Simulation summary

dolomite CaMgC2O6 was studied in optB88-vdW, where its atomic volume equals 10.9 Å³/atom. Experimentally, it has a volume of 10.71 Å³/atom (diffraction).

Within optB86b-vdW, PbF4 (space group #139) is found to have a magnetization M of 0.00 μB per atom.

Within r2SCAN meta-GGA, Lu2(O2)F4 (space group #2) is found to have an atomic volume of 13.6 Å³/atom.

K2LaBiSe4 (space group #5) was studied in r2SCAN+rVV10, where its mass per unit volume equals 4.97 g/cm3, its energy relative to competing phases equals 70 meV/atom and its E_coh per atom equals 3.87 eV atom⁻¹.

Within r2SCAN meta-GGA, LiSn2Te3 (space group #15) is found to have a mass per unit volume of 5.91 g/cm3, an energy relative to competing phases of 14 meV/atom, an E_coh per atom of 2.95 eV atom⁻¹ and a density of states at the Fermi energy of 0.50 per eV per atom.

Within r2SCAN meta-GGA, Au (space group #139) is found to have a basal-plane ρλ of 8.538 10⁻¹⁶ Ω m² and a c-axis resistivity–mean free path product of 8.588 10⁻¹⁶ Ω m².

alpha2-Ti3Al was studied in DFT (PBEsol) (remark: without LO-TO splitting), where its highest phonon wavenumber at q = 0 (without LO–TO splitting) equals 323 cm⁻¹.

Ca2Hg (space group #62) was studied in r2SCAN+rVV10, from the optical spectrum, where its ħω_p (Drude) equals 2.90 eV.

CuC4N3 (space group #43) was studied in r2SCAN meta-GGA, where its magnetization M equals 0.00 μB per atom.

Within r2SCAN meta-GGA, Ti2SiH (space group #140) is found to have an atomic volume of 12.0 Å³/atom.

Sc2InN3 (space group #139) (ε_biax = +1.5% in the (001) plane) was studied in PET-OMat-S (machine-learned potential), where its total energy per atom referenced to zero strain equals 5.268 meV/atom and its ⟨σ∥⟩ (tension positive) equals 4.494 GPa.

Within DFT (PBE), InN (ε_biax = +3% in the (0001) plane) is found to have an atomic volume of 16.9 Å³/atom. Experimentally, unstrained InN (P63mc) has a volume of 15.39 Å³/atom (diffraction).

Within r2SCAN meta-GGA, LiAuZn2 (space group #225) is found to have a mass per unit volume of 9.56 g/cm3, an E_coh per atom of 2.37 eV atom⁻¹ and a density of states at the Fermi energy of 0.24 per eV per atom.

Within r2SCAN+rVV10, PNS2 (space group #1) is found to have a mass per unit volume of 2.35 g/cm3 and an E_coh per atom of 3.77 eV atom⁻¹.

Within AM05, ordered CuIn0.5Al0.5O2 (space group #12) (+1% (001) biaxial strain, out-of-plane dimension fixed) (remark: doubtful) is found to have an orientationally averaged effective hole mass (harmonic average) of 3.024 m₀.

BiRhO3 (space group #63) (temperature: 300) was studied in Boltzmann equation in PET-MAD, on a structure that the potential relaxed and DFT didn't, where its relative coherence contribution to the lattice thermal conductivity at 300 K (BTE, machine-learned potential) equals 1 %, its MLIP-BTE ratio of four-phonon to total scattering for heat-conducting modes at T = 300 K equals 7 % and its Λ50 at 300 K (phonon BTE, MLIP) equals 30.0 nm.